1T-hafnium(IV) sulfide | rev-vdW-DF2 | ρ_calc: 6.08 g/cm3 | signed distance to the hull of all other phases (positive above): -68 meV/atom [observed: density 6.03 g/cm³]
Ti5Mn4 (#148) | r2SCAN | ρ_calc: 5.78 g/cm3 | signed distance to the hull of all other phases (positive above): 6 meV/atom | E_coh per atom: 4.14 eV per atom | density of states at the Fermi level: 0.95 per eV per atom
BaCu2Se2 (Pnma) | r2SCAN+rVV10 | ρ_calc: 6.59 g/cm3 | signed distance to the hull of all other phases (positive above): -6 meV/atom | E_coh per atom: 4.24 eV per atom
Nb3Ga2 (P4/mbm) | PBEsol | ρ_calc: 8.470 g/cm3 | mean nearest-neighbour (NN) spacing: 2.558 Å | unit-cell parameter a: 6.868 Å | c: 3.476 Å | average Ga-site bond length (first coordination sphere): 2.443 Å [observed: a = 6.922, c = 3.5 Å (diffraction)]
Ba4SrO5 (#166) | r2SCAN | ρ_calc: 5.83 g/cm3 | signed distance to the hull of all other phases (positive above): 15 meV/atom | E_coh per atom: 5.20 eV per atom
KSrVO4 (potassium strontium orthovanadate) (#19) | r2SCAN | ρ_calc: 3.72 g/cm3 | signed distance to the hull of all other phases (positive above): -44 meV/atom | E_coh per atom: 5.55 eV per atom
amorphous Ni0.55P0.23Ta0.17W0.05 | r2SCAN (remark: a learned potential made the glass) | density d: 10.6 g/cm3
TaSi2N4 (#187) | r2SCAN | ρ_calc: 5.93 g/cm3 | E_coh per atom: 6.38 eV per atom | density of states at the Fermi level: 0.188 per eV per atom
YZr4N4 (#12) | r2SCAN | ρ_calc: 6.72 g/cm3 | signed distance to the hull of all other phases (positive above): 38 meV/atom | E_coh per atom: 6.85 eV per atom | density of states at the Fermi level: 0.44 per eV per atom
Mg3TiN3 (P63/mmc) | r2SCAN | ρ_calc: 3.35 g/cm3 | signed distance to the hull of all other phases (positive above): 249 meV/atom | E_coh per atom: 4.43 eV per atom | density of states at the Fermi level: 0.16 per eV per atom
NiPt3 (#62) | r2SCAN | ρ_calc: 18.5 g/cm3
amorphous La0.44Ta0.25Si0.21Hf0.1O1.9 | r2SCAN+rVV10 (remark: a learned potential made the glass) | volumetric mass density: 6.286 g/cm3 | Young's modulus: 80.602 GPa | average cation coordination number: 6.057 | average bond length d_avg: 2.225 Å | E_form: -3.453 eV per atom
Cr2Co (Fd-3m) | PBEsol | ρ_calc: 8.130 g/cm3 | mean nearest-neighbour (NN) spacing: 2.405 Å | unit-cell parameter a: 6.433 Å | ⟨d⟩ from the Co site to its 16 NNs: 2.697 Å
Pb2Sn4CdHgTe8 (#69) | r2SCAN | ρ_calc: 7.233 g/cm3 | mean nearest-neighbour (NN) spacing: 3.114 Å | unit-cell parameter a: 8.951 Å | b: 12.76 Å | c: 17.87 Å | average distance from Hg to its 6 nearest neighbors: 3.149 Å
GaAlO3 (#161) | r2SCAN | ρ_calc: 5.32 g/cm3 | signed distance to the hull of all other phases (positive above): 15 meV/atom | E_coh per atom: 5.67 eV per atom
Mg2KAlTe4 (#121) | HSE06 | ρ_calc: 3.714 g/cm3 | mean nearest-neighbour (NN) spacing: 2.757 Å | unit-cell parameter a: 7.236 Å | c: 10.68 Å | ⟨d⟩ from the K site to its 4 NNs: 3.347 Å